* SrThBr6 (Pmma): r2SCAN+rVV10 nearest-neighbour Th–Br distance 3.00 Å, nearest-neighbour Sr–Br distance 3.13 Å
* BaCaZnP2 (Cmc2_1), La_Ba center, at the chemical potential limit most favorable to the defect: r2SCAN+rVV10 with HSE06 band edges defect formation energy at mid-gap 0.34 eV
* Rh4Pt5Zn (P4/mmm): PBEsol bulk modulus B0 270 GPa
* MoSn2 (P6_222): r²SCAN shear modulus μ 76.0 GPa, Young's modulus (Y) 190 GPa, Poisson's ratio (μ) 0.25, D_calc 8.86 g/cm^3, bulk modulus 126 GPa, universal anisotropic index 0.01
* BaCaBi3 (Pnna): r2SCAN+rVV10 minimum Bi–Bi interatomic distance 3.24 Å, nearest-neighbour Ca–Bi distance 3.27 Å, nearest-neighbour Ba–Bi distance 3.54 Å
* 2H-MoS2 (P63/mmc): r2SCAN+rVV10 energy above the ground-state hull 5 meV/atom, cohesion energy 5.04 eV atom⁻¹, D_calc 4.86 g/cm^3; vs experiment: cohesive energy 5.13 eV per atom (heats of formation), density 5.06 g/cm³ (molybdenite)
* Heusler TmAu2In (Fm-3m), (111) surface, In-terminated, with Au beneath: r²SCAN electron work function 4.40 eV
* Nb3W2Mo4 (P-3m1): r²SCAN bare conduction-electron plasma energy Ep 6.80 eV, smallest eigenvalue of the unscreened plasma frequency tensor 6.37 eV, lowest bulk plasmon energy 10.94 eV, −ε′/ε″ (633 nm) 0.13, solar absorptance of an opaque sample 34 %, daylight transmission at 10 nm thickness 17 %
* Ba2YPdO6 (Fm-3m): r²SCAN mean atoms-in-molecules (AIM) charge on Ba 1.59 e, mean atoms-in-molecules (AIM) charge on Y 2.17 e, mean atoms-in-molecules (AIM) charge on Pd 1.66 e, mean atoms-in-molecules (AIM) charge on O -1.17 e
* Mg4BC (P3m1): TM volume 14.5 Å3/atom
* InGeSe (R-3m), v_Ge center: r2SCAN+rVV10 with HSE06 band edges (1−/2−) level relative to the valence band maximum 0.47 eV, (1−/2−) level's depth below the conduction band minimum 0.28 eV
* Co8Rh (I4/mmm): r²SCAN magnetic moment per atom 1.77 μ_B/atom
* Co3Rh2Ga8 (Cmmm): r²SCAN nearest-neighbour Co–Ga distance 2.40 Å, nearest-neighbour Rh–Ga distance 2.46 Å
* K2MnV4O12 (P2_1/c): r2SCAN+U me* at 12° from c 3.2 m₀, conduction-band effective mass 12° off the bc-plane normal 4.3 m₀, conduction-band effective mass along b 16 m₀
* C16H11ClN2OS2 (P-1): HSE06 calculated Eg (direct) 3.18 eV, calculated Eg (with SOC) 3.14 eV
* BeBr2 (Pbcm): rev-vdW-DF2 volume 24.7 Å3/atom; vs experiment: BeBr2 (Ibam): volume 26.77 Å³/atom (diffraction)